Simulation summary

When Fe₅Pd₆Cu (Immm, no. 71) is calculated with r²SCAN, the V/N is 14 Å^3/atom. We ran PBEsol on ZrPtPb (F-43m) and found that its V/N is 22 Å^3/atom. We ran r²SCAN on Mg5Pd6In (Immm) and found that its V/N is 16 Å^3/atom. We ran PET-OMAD-S (machine-learned potential) on chalcopyrite CuBS₂ and found that its V/N is 14 Å^3/atom. We ran r²SCAN on GaAlSb2 (P3m1) and found that its V/N is 29 Å^3/atom. When CaBi₂O₄ (I4/mmm, no. 139) is calculated with r2SCAN+rVV10, the V/N is 17 Å^3/atom. We ran r2SCAN+rVV10 on C8H12F6N4O6S2Zn (P-1) and found that its V/N is 11 Å^3/atom. When NpNbO4 (C2/c) is calculated with r²SCAN, the V/N is 13 Å^3/atom. We ran r2SCAN+rVV10 on Ca₄P₂Te (Fd3̄m, no. 227) and found that its V/N is 33 Å^3/atom. When Sr₃Ca₇Zn₄ (C2/m, no. 12) is calculated with r²SCAN, the V/N is 35 Å^3/atom. When RbNa2CuO2 (I4mm) is calculated with r²SCAN, the V/N is 17 Å^3/atom. We ran LDA on RhCu₂Al (I4/mmm, no. 139) and found that its V/N is 12 Å^3/atom. When HgCd₃Se₄ (R3m, no. 160) is calculated with Stillinger-Weber (force field), the V/N is 28 Å^3/atom. We ran r2SCAN+rVV10 on LaSe2F (Pm) and found that its V/N is 25 Å^3/atom. When Co₂Pt₂CuAl (P4mm, no. 99) is calculated with MACE-MPA-0 (machine-learned potential), the V/N is 13 Å^3/atom. When WPt₂Ni (P4/mmm, no. 123) is calculated with PBEsol, the V/N is 14 Å^3/atom. When Lu2MnO4 (P21/c) is calculated with r2SCAN+U, the V/N is 13 Å^3/atom. We ran r²SCAN on Ta₃W (Immm, no. 71) and found that its V/N is 17 Å^3/atom. We ran PBEsol on CoSn₂ (I4/mcm, no. 140) (under uniaxial strain of +2.4% in the [100] direction) and found that its V/N is 18 Å^3/atom. Experimentally, unstrained CoSn2 (I4/mcm) has a volume of 18.42 Å³/atom (diffraction). When Ga₂PSb (P3m1, no. 156) is calculated with HSE06, the V/N is 25 Å^3/atom. When CaYb₂O₄ (Pnma, no. 62) is calculated with r²SCAN, the V/N is 13 Å^3/atom. When it is measured, the volume is 13.37 Å³/atom (diffraction). When In₃GaPAs₃ (Cm, no. 8) is calculated with r²SCAN, the V/N is 26 Å^3/atom. When U₃Cu₃Sn₄ (I4̄3d, no. 220) is calculated with r²SCAN, the V/N is 22 Å^3/atom. When Y₂FeGa₈ (P4/mmm, no. 123) is calculated with r²SCAN, the V/N is 18 Å^3/atom. We ran r2SCAN+U on Fe2W2O9 (Cmc21) and found that its V/N is 14 Å^3/atom. When TaSiGe (P3₂12, no. 153) is calculated with HSE06, the V/N is 15 Å^3/atom. We ran r²SCAN on Cs₂IrCl₄IBr (I4mm, no. 107) and found that its V/N is 32 Å^3/atom. When RbCuZrS₃ (Cmcm, no. 63) is calculated with PBEsol, the V/N is 22 Å^3/atom. When Pd₅CdAl₄ (P4/mmm, no. 123) is calculated with r²SCAN, the V/N is 15 Å^3/atom. We ran PBEsol on Cr₂TiNbN₄ (P2/m, no. 10) (↑↑ spin arrangement) and found that its V/N is 9 Å^3/atom. We ran MACE-MPA-0+D3(BJ) (machine-learned potential) on Mo₃S₃Se₂Te (Cm, no. 8) and found that its V/N is 20 Å^3/atom. We ran HSE06 on Li₂RaGeTe₄ (I4̄2m, no. 121) and found that its V/N is 33 Å^3/atom.